Simulation summary

Within DFT-r2SCAN, Mg2Al3 in R-3m is found to have a plasma frequency of 8.72 eV, a root-mean-square Fermi velocity of 12.2 ×10⁵ m/s, a resistivity–mean free path product (ρλ) of 8.38 ×10⁻¹⁶ Ω m², a ħω_p,min of 8.63 eV, a largest principal plasma frequency of 8.77 eV and a ρλ along the most favorable axis of 8.36 ×10⁻¹⁶ Ω m². Within DFT (LDA), As3GaIn5Sb3 in Pmm2, no. 25 (+1.5% biaxial strain in the (100) plane) is found to have a theoretical electronic band gap of 0.00 eV. As2Se4Sr in P1, no. 1 was studied in r2SCAN+rVV10, where its Vzz at the Sr nucleus equals -3.38 ×10²¹ V/m², its EFG asymmetry parameter η at the Sr site equals 0.34, its Sr NQCC (absolute value) equals 25.0 MHz and its Sr NQR frequency ν_NQR (highest line) equals 4.12 MHz. Within DFT-PBEsol, Re2OsB6 in P63/mmc is found to have an intrinsic (phonon-limited) resistivity along the easy transport direction at room temperature of 4.52 micro-ohm cm, a resistivity anisotropy ρ_max/ρ_min of 2.61, a ρph(77 K) from Ziman's resistivity formula of 0.72 micro-ohm cm, a temperature coefficient of the phonon-limited resistivity at room temperature of 0.436 % per K, a Drude relaxation time at room temperature of 26.2 fs and an unscreened plasma energy ħω_p calculated with the PBEsol functional of 4.93 eV. Within PET-MAD-S 1.6 (machine-learned potential), LaGa6 in P4/mmm is found to have a lowest optical phonon frequency at Γ (imaginary shown as negative) of -42.55 cm^-1. Within DFT-r2SCAN, Cm4SiS3 in I4/mmm is found to have a mean net Bader charge per curium atom of 1.51 e, a mean net atomic charge of Si from Bader analysis of -1.69 e and a mean net atomic charge of S from Bader analysis of -1.45 e. GeO5SrZr in C2/c, no. 15 was studied in r2SCAN+rVV10, where its density equals 4.93 g/cm3, its energy above the convex hull of competing phases equals -2 meV per atom and its E_coh per atom equals 6.31 eV per atom. The (210) facet of FeSi-type SbZr was studied in DFT-r2SCAN, where its surface energy γ equals 1.24 J/m2. Within r2SCAN + SOC, holes in C2H6BiN9OS in P-1 is found to have a Seebeck coefficient at room temperature and a carrier concentration of 1e+18 cm⁻³ of 653 uV/K, a Seebeck coefficient at room temperature and a carrier concentration of 1e+19 cm⁻³ of 455 uV/K, a Seebeck coefficient at room temperature and a carrier concentration of 1e+20 cm⁻³ of 258 uV/K and a Seebeck coefficient at room temperature and a carrier concentration of 1e+21 cm⁻³ of 74 uV/K. Within DFT-PBEsol, CaMg2Te3 in Immm is found to have a cell volume per atom of 27.6 Å^3/atom. Within HSEsol, a neutral Ti vacancy (V_Ti) in N6Sc3TaTi2 in C2/m, no. 12 (36-atom cell) is found to have a mean density of states in a window of roughly ±0.4 eV centred on EF of 0.205 states/eV per atom. Within DFT-r2SCAN, PdPt2Zn in Cmmm, no. 65 is found to have a g(EF) of 0.77 per eV per atom. Within DFT-r2SCAN, GeLa2Zn7 in P-4m2, no. 115 is found to have a C11 of 131 GPa, a C12 of 37.8 GPa, a C13 of 62.5 GPa, a C33 of 113 GPa, a C44 of 45.7 GPa and a C66 of 34.7 GPa. Within DFT-r2SCAN, CrNi14V in P4/mmm, no. 123 is found to have a Vzz at the V nucleus of -0.18 ×10²¹ V/m², an EFG asymmetry parameter η at the V site of 0.00, a V NQCC (absolute value) of 0.225 MHz, a V NQR frequency ν_NQR (highest line) of 0.048 MHz, a Vzz at the Cr nucleus of 1.08 ×10²¹ V/m² and an EFG asymmetry parameter η at the Cr site of 0.00. Within r2SCAN+rVV10, Ca4MgN in Cmcm, no. 63 is found to have a nearest-neighbour Ca–N distance of 2.33 Å and a nearest-neighbour Ca–Mg distance of 3.42 Å. When TeZn (F-43m) is measured, the volume is 28.22 Å³/atom (diffraction). TeZn in P6422, no. 181 was studied in MACE-MPA-0 (machine-learned potential), where its cell volume per atom equals 26.6 Å^3/atom.